Calculated properties

compound & symmetry & case & theory & remark & result & expt. \\
\hline
Ag7AuAl2Sb & Cm & - & LDA & - & calculated band-gap energy 0.00 eV & - \\
BiSbO4 & Cmcm & - & r²SCAN & - & hole eff. mass (a direction) 0.70 m_e; hole effective mass along the c axis 3.9 m_e; mh* (∥ b) 6.6 m_e & - \\
NaRhP2O7 & P21 & - & HSE & - & calculated band-gap energy 3.52 eV & - \\
Hf4CoZn3 & P4/mmm & - & r²SCAN & - & zz component of the Co electric-field-gradient tensor in its principal axis system -1.82 ×10²¹ V/m²; asymmetry parameter of the electric field gradient at Co 0.00; absolute value of eQV_zz/h at the cobalt nucleus 18.5 MHz; highest pure quadrupole resonance frequency of cobalt 3.96 MHz & - \\
Gd2NiZn3 & Pmm2 & - & GGA-PBEsol & - & calculated band-gap energy 0.00 eV & - \\
C16H18Cl2O2Sn & P-1 & - & r2SCAN+rVV10 & - & 5s orbital population per Sn atom (occupied states) 1.1; occupied Sn 5s band centre relative to the VBM -7.37 eV; 5p orbital population per Sn atom (occupied states) 1.2; occupied Sn 5p band centre relative to the VBM -3.55 eV; 1s orbital population per H atom (occupied states) 0.7; occupied H 1s band centre relative to the VBM -5.49 eV & - \\
BaCu2Se2 & Pnma & - & HSE & - & V/N 22.0 Å3/atom & volume = 21.75 Å³/atom (diffraction) \\
La3RuAl3Sn2 & P-62m & - & r²SCAN & - & average QTAIM charge of La 1.35 e; average QTAIM charge of Ru -2.21 e; average QTAIM charge of Al 0.44 e; average QTAIM charge of Sn -1.57 e & - \\
Y2VO5 & C2/c & - & r2SCAN+U & - & E_f -3.40 eV atom⁻¹ & - \\
CrAmOS2 & C2/m & - & r2SCAN shifted to the HSE06 gap & - & calculated onset energy in excess of the band gap Eg 0.31 eV; direct optical absorption coefficient α at λ = 589 nm 29 per μm; photovoltaic efficiency limit of a 0.5 μm film from direct optical transitions 23.3 % & - \\
HfCo4Ir & F-43m & - & r²SCAN & - & N(EF) 0.72 per eV per atom & - \\
LaGa4 & Imma & - & r²SCAN & - & average atomic basin volume of lanthanum from Bader analysis 22.6 Å^3; average atomic basin volume of gallium from Bader analysis 20.1 Å^3 & - \\
BaSrCeCrO6 & P1 & - & r2SCAN+U & - & electron effective mass at 20° from [1−10] 1.2 m_e; electron effective mass at 19° from [110] 1.6 m_e & - \\
La2ScZnO & P4/mmm & - & r²SCAN & - & plasma frequency 3.29 eV; rms electron group velocity at EF 3.41 ×10⁵ m/s; interconnect figure of merit ρλ 16.7 ×10⁻¹⁶ Ω m²; lowest free-carrier plasma energy 3.11 eV; maximum plasma frequency 3.38 eV; ρλ product along the best axis 15.4 ×10⁻¹⁶ Ω m² & - \\
Cu2FeCl6 & P-1 & - & r2SCAN+U+rVV10 & - & convex hull distance ΔE_hull 87 meV per atom; crystal density 3.03 g cm⁻³ & - \\
TlH2PO3Se & Cm & - & r2SCAN with spin–orbit coupling & - & spin-orbit-induced spin splitting in the valence band 43 meV; valence-band spin-splitting coefficient α 0.33 eV Å; SOC-induced conduction-band spin splitting 50 meV; coefficient α of the linear-in-k spin splitting in the conduction band 0.55 eV Å & - \\
SiSe & Cmc21 & - & r²SCAN & - & shear modulus 16 GPa; Young's modulus (Y) 38 GPa & - \\
Ag2B & P63/mmc & - & GGA-PBEsol & - & elastic constant C33 195.1 GPa; elastic constant C44 59.87 GPa; Poisson's ratio (Voigt–Reuss–Hill average) 0.364; polycrystalline longitudinal elastic wave velocity vl 4.429 km s⁻¹; polycrystalline transverse sound velocity 2.045 km s⁻¹; Debye temperature from elastic wave velocities 286.4 K & - \\
CrAm2O4 & I4/mmm & - & HSE & - & calculated band-gap energy 0.72 eV & - \\
C14H13NO4 & Pc & - & r2SCAN+rVV10 & - & shear modulus 4.5 GPa; Young's modulus (Y) 12.2 GPa; Poisson coefficient 0.35; crystal density 1.48 g cm⁻³; K 12.6 GPa; universal anisotropy index A^U 2.4 & - \\
Al & R-3m & - & r²SCAN & - & K0 90 GPa & Al (fcc, Fm-3m): bulk modulus = 76 GPa \\
Ba5SrIn3 & P63/mcm & - & r²SCAN & - & absolute value of eQV_zz/h at the indium nucleus 51.1 MHz; highest pure quadrupole resonance frequency of indium 8.08 MHz & - \\
Ca2Au2AsSb & P3m1 & +2% biaxial strain in the (0001) plane & r²SCAN & doubtful & E(ε) − E(0) 11.53 meV per atom & - \\
CoCrO4 & Cmcm & - & PBEsol+DMFT at 600 K & - & magnetic-ion PDOS normalized to the total DOS at the poorer DMFT gap edge (0 when the gap is absent or determined by a wide band) 7 % & - \\